r2SCAN+rVV10 and r2SCAN run on CuGa3As2Te2 (P-4m2) finished: mean electronic permittivity = 12.24
r2SCAN+rVV10 run on Ba4AgHgGeAs(101) (P4/mmm) finished: surface energy = 0.61 J/m²
r2SCAN+rVV10 run on NaYSn2Br8 (P2/m) finished: electrons per atom (filled shells, Y 4d) = 1.7, electrons per atom (filled shells, Sn 5s) = 2.0, band centre from the valence band top (filled shells, Sn 5s) = -4.95 eV, electrons per atom (filled shells, Sn 5p) = 1.4, electrons per atom (filled shells, Br 4p) = 5.4, band centre from the valence band top (filled shells, Br 4p) = -2.28 eV
GGA-PBEsol run on RbBrCl2 (R-3m) finished: static dielectric constant = 9.8
r²SCAN run on AgAl(SO4)2(110) (C2/m), terminated by half a plane of O, with S, half a plane of O and 2 O beneath finished: surface energy = 0.71 J/m²
r2SCAN-L run on Th3Si2 (P4/mbm) finished: lattice constant a = 7.872 Å, lattice constant c = 4.169 Å [expt.: a = 7.841, c = 4.166 Å (tetragonal)]
r2SCAN+rVV10 run on Rb2ReBr5F (I4mm) finished: largest spin moment within a sphere = 1.33 μB
r²SCAN run on film of Ti5Ge3 on 6H-SiC(0001) finished: interface energy = 2.02 J/m²
r2SCAN+U shifted to the HSE06 gap run on ScVSbO6 (C2/c) finished: refractive index at long wavelengths = 2.13, electronic permittivity = 4.52, refractive index at 589 nm = 2.22, birefringence at long wavelengths = 0.170, birefringence at 589 nm = 0.226, onset of direct absorption at 1 per μm = 2.77 eV
r2SCAN+U run on Rb3SrCe2O6 (C2/m) finished: states at the Fermi level per eV per atom of its element (Sr 4d) = 0.016, states at the Fermi level per eV per atom of its element (Ce 5d) = 0.006, states at the Fermi level per eV per atom of its element (Ce 4f) = 4.31, states at the Fermi level per eV per atom of its element (O 2p) = 0.007
r2SCAN+U run on erbium ferrite orthoferrite (remark: 4f moments left out) finished: spin moment of Fe = 3.93 μB [expt.: ordered moment = 4.62 μB (orthorhombic perovskite, powder, for Fe, neutron diffraction)]
r2SCAN + SOC run on NaZnSiO3(OH) (P212121), n-type carriers finished: Seebeck coefficient at 600 K (doping 1e+18 per cm³) = -482 μV/K, Seebeck coefficient at 600 K (doping 1e+19 per cm³) = -287 μV/K, Seebeck coefficient at 600 K (doping 1e+20 per cm³) = -115 μV/K
r²SCAN run on MgHf5Co6 (Immm) finished: mean Bader charge (Mg) = 1.56 e, mean Bader charge (Hf) = 1.38 e, mean Bader charge (Co) = -1.41 e
r2SCAN+rVV10 run on C19H18N2 (P-1) finished: energy above hull = 150 meV/atom, cohesive energy = 5.10 eV/atom, density = 1.28 g/cm³
r²SCAN run on Zn0.125Be0.875SiN2 (Pna21), random-alloy phase finished: volume = 8.6 Å³ per atom
r²SCAN run on Mg3Rh4B2 (P2/m) finished: net magnetic moment = 0.00 μB per atom
r2SCAN + SOC run on Ag2PdP2O7 (C2/c), n-type carriers finished: highest power factor over relaxation time (300 K) = 9.3 ×10¹⁰ W/(m K² s), highest power factor over relaxation time (600 K) = 15 ×10¹⁰ W/(m K² s), highest power factor over relaxation time (900 K) = 16 ×10¹⁰ W/(m K² s)
r2SCAN shifted to the HSE06 gap run on magnesium metasilicate (MgSiO3) (Pna21) finished: refractive index at long wavelengths = 1.62, electronic permittivity = 2.62, refractive index at 589 nm = 1.63, birefringence at long wavelengths = 0.003, birefringence at 589 nm = 0.003, Abbe number = 81 [expt.: MgSiO3 (Pbca): electronic permittivity = 2.66 (along c, 60 K, polarised infrared reflectance); MgSiO3 (clinoenstatite): refractive index = 1.654 (at 589 nm, single value for biaxial crystal); MgSiO3 (enstatite, Pbca): size of the birefringence = 0.01 (at 589 nm)]
HSE run on Ba3Ag2Zn2P4 (P-3m1) finished: calculated least direct gap = 0.09 eV, calculated band gap with spin-orbit coupling = 0.08 eV, calculated least direct gap with spin-orbit coupling = 0.09 eV
r2SCAN+rVV10 run on Bi2Sn2S5 (P-3m1) finished: formation energy = -0.43 eV per atom
r²SCAN run on scheelite dysprosium orthovanadate finished: mean on site force constant (Dy) = 199 N/m, mean on site force constant (V) = 725 N/m, mean on site force constant (O) = 237 N/m
r2SCAN+rVV10 and r2SCAN run on TeSe5 (C2) finished: elastic constant (C46) = -10.1 GPa
HSE run on Sb3AlN3P (P3m1) finished: volume = 18.7 Å³ per atom
r2SCAN with HSE06 band edges run on Cu2MgSiS4 (I-42m), point defect N_S (remark: further charges may be stable) finished: transition level above valence band (0/-1) = 0.77 eV, transition level below conduction band (0/-1) = 2.20 eV
r²SCAN run on Ca3ScMoO6 (R-3c) finished: formation energy = -2.98 eV per atom
r²SCAN run on LaFeZr2N4 (Cmcm) (remark: metallic, and in good metals electrons carry most of the heat) finished: bulk over shear modulus = 1.84, longitudinal sound speed = 6.99 km/s, transverse sound speed = 3.92 km/s, mean sound speed = 4.37 km/s, Debye temperature = 554 K, minimum lattice thermal conductivity = 1.5 W/(m K)
r²SCAN run on Li2HgSnSSe3 (Cm) finished: lowest optical phonon at the zone centre (negative if imaginary) = 40.50 cm⁻¹, mean electronic relative permittivity = 6.143, long-wavelength refractive index (mean over directions) = 2.478
r²SCAN run on Al2PI2Br (I-42d) finished: shear modulus = 14 GPa, Young's modulus = 33 GPa
r²SCAN run on IrAgCu3 (Cm), +3.6% biaxial strain in the (001) plane, other dimensions held finished: mean distance to the nearest neighbour = 2.622 Å, shortest distance from Ag to its first shell of neighbours = 2.775 Å, longest distance from Ag to its first shell of neighbours = 2.800 Å
r2SCAN+rVV10 run on LiAl2Br8 (C2/m) finished: formation energy = -1.17 eV per atom
r²SCAN run on YSi0.233Ga0.767 (Cmcm), random alloy finished: volume = 23.4 Å³ per atom
LDA run on Sc7AlN8 (Cmmm) (remark: doubtful: it includes the strain energy of another functional's geometry) finished: formation energy = -2.17 eV per atom